[PBEsol+DMFT] hexagonal RhZn2Ga (No. 194): Sommerfeld constant = 4.296 mJ/(mol K²)
[r²SCAN] tetragonal La2Ir3CuSi4 (No. 115): distance to the convex hull = 65 meV atom⁻¹, cohesive energy of the solid = 6.11 eV/atom, DOS(EF) = 0.52 per eV per atom, unrenormalized Sommerfeld coefficient γ0 = 12.4 mJ/(mol K²), theoretical density = 9.70 g/cc, spin-orbit-corrected formation energy per atom = -0.929 eV/atom
[r²SCAN] tetragonal La2Ir3PtGa4 (No. 115): distance to the convex hull = 29 meV atom⁻¹, cohesive energy of the solid = 5.50 eV/atom, DOS(EF) = 0.50 per eV per atom, unrenormalized Sommerfeld coefficient γ0 = 11.9 mJ/(mol K²), theoretical density = 11.61 g/cc, spin-orbit-corrected formation energy per atom = -0.858 eV/atom
[PBEsol+DMFT] tetragonal dititanium monoxide (Ti2O) (No. 136): Sommerfeld constant = 5.298 mJ/(mol K²)
[PBEsol+DMFT] tetragonal Ir12Co2Ni (No. 87), (001) plane strained biaxially by +1.6%, remaining dimensions unchanged: Sommerfeld constant = 65.52 mJ/(mol K²)
[r²SCAN] tetragonal Ti2CuAu (No. 99): distance to the convex hull = 6 meV atom⁻¹, cohesive energy of the solid = 4.49 eV/atom, DOS(EF) = 0.52 per eV per atom, unrenormalized Sommerfeld coefficient γ0 = 4.84 mJ/(mol K²), theoretical density = 9.56 g/cc, spin-orbit-corrected formation energy per atom = -0.336 eV/atom
[PBEsol+DMFT] monoclinic Co2Pt2Ni5 (No. 12): Sommerfeld constant = 174.60 mJ/(mol K²)
[r²SCAN] cubic YMgZnGa (No. 216): distance to the convex hull = 93 meV atom⁻¹, cohesive energy of the solid = 2.95 eV/atom, DOS(EF) = 0.24 per eV per atom, unrenormalized Sommerfeld coefficient γ0 = 2.28 mJ/(mol K²), theoretical density = 5.17 g/cc
[r²SCAN] tetragonal ScVCu4Al2 (No. 141): distance to the convex hull = 73 meV atom⁻¹, cohesive energy of the solid = 4.20 eV/atom, DOS(EF) = 0.42 per eV per atom, unrenormalized Sommerfeld coefficient γ0 = 7.92 mJ/(mol K²), theoretical density = 6.09 g/cc
[r²SCAN] alpha-zinc metaphosphate (ZnP2O6): equilibrium volume at 300 K = 11.49 Å³/atom, density at 300 K = 3.59 g/cc, bulk modulus K0 in the static approximation = 84 GPa, bulk modulus at 0 K = 80 GPa, bulk modulus at 300 K = 77 GPa, isobaric heat capacity at 300 K = 143.1 J/(mol K) [lab value: volume = 11.31 Å³/atom (diffraction); ZnP2O6 (amorphous): density = 2.88 g/cm³ (melt-quenched glass)]
[r²SCAN] double perovskite Ca2InOsO6: vibrational entropy at 50 K = 11 J/(mol K), vibrational entropy at 100 K = 48 J/(mol K), vibrational entropy at 200 K = 132 J/(mol K), vibrational entropy at 298 K = 204 J/(mol K), vibrational entropy at 600 K = 357 J/(mol K), vibrational entropy at 1000 K = 479 J/(mol K)
[PBEsol+DMFT] tetragonal Ti2FePt (No. 123): Sommerfeld constant = 11.164 mJ/(mol K²)
[r²SCAN] monoclinic Mg4GaSn (No. 12): distance to the convex hull = 129 meV atom⁻¹, cohesive energy of the solid = 2.24 eV/atom, DOS(EF) = 0.40 per eV per atom, unrenormalized Sommerfeld coefficient γ0 = 5.58 mJ/(mol K²), theoretical density = 3.69 g/cc, spin-orbit-corrected formation energy per atom = -0.078 eV/atom
[r²SCAN] orthorhombic HfGeSi (No. 63): distance to the convex hull = 61 meV atom⁻¹, cohesive energy of the solid = 5.48 eV/atom, DOS(EF) = 0.23 per eV per atom, unrenormalized Sommerfeld coefficient γ0 = 1.65 mJ/(mol K²), theoretical density = 9.07 g/cc, spin-orbit-corrected formation energy per atom = -0.509 eV/atom
[PBEsol+DMFT] rhombohedral Ir3RuTe8 (No. 148): Sommerfeld constant = 25.34 mJ/(mol K²)
[r²SCAN] Mn3Co (I4/mmm): distance to the convex hull = 71 meV atom⁻¹, cohesive energy of the solid = 3.70 eV/atom, DOS(EF) = 0.45 per eV per atom, unrenormalized Sommerfeld coefficient γ0 = 4.20 mJ/(mol K²), theoretical density = 7.16 g/cc
[r²SCAN] tetragonal Mg2Pt9Ge (No. 123): distance to the convex hull = 27 meV atom⁻¹, cohesive energy of the solid = 5.37 eV/atom, DOS(EF) = 0.73 per eV per atom, unrenormalized Sommerfeld coefficient γ0 = 20.6 mJ/(mol K²), theoretical density = 17.15 g/cc, spin-orbit-corrected formation energy per atom = -0.474 eV/atom
[r²SCAN] LaY2Mg (Immm): distance to the convex hull = 47 meV atom⁻¹, cohesive energy of the solid = 3.49 eV/atom, DOS(EF) = 1.29 per eV per atom, unrenormalized Sommerfeld coefficient γ0 = 12.20 mJ/(mol K²), theoretical density = 4.40 g/cc
[r²SCAN] tetragonal Ca3LaPt4 (No. 123): distance to the convex hull = 38 meV atom⁻¹, cohesive energy of the solid = 5.13 eV/atom, DOS(EF) = 0.31 per eV per atom, unrenormalized Sommerfeld coefficient γ0 = 5.84 mJ/(mol K²), theoretical density = 9.92 g/cc, spin-orbit-corrected formation energy per atom = -0.958 eV/atom
[r2SCAN+rVV10] a-Hf–Mg–Sr–O–N (29.1 at.% Hf, 4.4 at.% Mg, 2.9 at.% Sr, 59.8 at.% O and 3.8 at.% N) (remark: a learned potential made the glass): S_vib(300 K) = 2.49 k_B per atom, zero-point vibrational energy (ZPVE) = 66.4 meV atom⁻¹
[PBEsol+DMFT] β-titanium(III) bromide (TiBr3), under 2 GPa pressure: Sommerfeld constant = 12.240 mJ/(mol K²)
[r2SCAN+rVV10] a-GeAsTe (atomic ratio Ge:As:Te = 48:13:39) (remark: a learned potential made the glass): S_vib(300 K) = 5.15 k_B per atom, zero-point vibrational energy (ZPVE) = 23.6 meV atom⁻¹
[r²SCAN] rhombohedral BaCa2La (No. 160): distance to the convex hull = 58 meV atom⁻¹, cohesive energy of the solid = 2.48 eV/atom, DOS(EF) = 0.45 per eV per atom, unrenormalized Sommerfeld coefficient γ0 = 4.28 mJ/(mol K²), theoretical density = 3.19 g/cc
[GGA-PBEsol] tetragonal BeSiSb2 (No. 122): frequency of the lowest Γ-point optical mode (negative values denote imaginary frequencies) = 75.37 cm^-1, αV/3 (300 K) = 4.939 ppm/K, macroscopic Grüneisen parameter at 300 K = 0.633, molar heat capacity at constant pressure and 300 K = 85.36 J/(mol K), 298.15 K entropy = 114.52 J/(mol K)
[r2SCAN+rVV10] SrSb3 (C2/m): distance to the convex hull = 3 meV atom⁻¹, cohesive energy of the solid = 3.19 eV/atom, DOS(EF) = 0.15 per eV per atom, unrenormalized Sommerfeld coefficient γ0 = 1.44 mJ/(mol K²), theoretical density = 5.84 g/cc, spin-orbit-corrected formation energy per atom = -0.612 eV/atom
[r²SCAN] tetragonal Sc3Ga4 (No. 139): distance to the convex hull = 56 meV atom⁻¹, cohesive energy of the solid = 3.96 eV/atom, DOS(EF) = 0.60 per eV per atom, unrenormalized Sommerfeld coefficient γ0 = 9.87 mJ/(mol K²), theoretical density = 5.15 g/cc
[PBEsol+DMFT] (0001)-oriented rhombohedral TiCo3 surface (No. 166), 6.1 Å thick film: Sommerfeld constant = 43.24 mJ/(mol K²)
[r²SCAN] Sr2Pt6GaB (R-3m): distance to the convex hull = 41 meV atom⁻¹, cohesive energy of the solid = 5.46 eV/atom, DOS(EF) = 0.33 per eV per atom, unrenormalized Sommerfeld coefficient γ0 = 7.8 mJ/(mol K²), theoretical density = 12.82 g/cc, spin-orbit-corrected formation energy per atom = -0.749 eV/atom
[r²SCAN] monoclinic Mn4Pd5Pt (No. 12): distance to the convex hull = 13 meV atom⁻¹, cohesive energy of the solid = 4.43 eV/atom, DOS(EF) = 0.34 per eV per atom, unrenormalized Sommerfeld coefficient γ0 = 8.0 mJ/(mol K²), theoretical density = 10.61 g/cc, spin-orbit-corrected formation energy per atom = -0.517 eV/atom
[r²SCAN] Sr2RhPdAl4 (Amm2): distance to the convex hull = 13 meV atom⁻¹, cohesive energy of the solid = 4.11 eV/atom, DOS(EF) = 0.44 per eV per atom, unrenormalized Sommerfeld coefficient γ0 = 8.32 mJ/(mol K²), theoretical density = 4.58 g/cc
[r²SCAN] NbCo2Zn (Fm-3m): distance to the convex hull = 0.0 meV atom⁻¹, cohesive energy of the solid = 4.52 eV/atom, DOS(EF) = 0.30 per eV per atom, unrenormalized Sommerfeld coefficient γ0 = 2.80 mJ/(mol K²), theoretical density = 8.82 g/cc
[r²SCAN] trigonal W2Mo (No. 164): distance to the convex hull = 6 meV atom⁻¹, cohesive energy of the solid = 7.19 eV/atom, DOS(EF) = 0.44 per eV per atom, unrenormalized Sommerfeld coefficient γ0 = 3.09 mJ/(mol K²), theoretical density = 16.22 g/cc, spin-orbit-corrected formation energy per atom = 0.009 eV/atom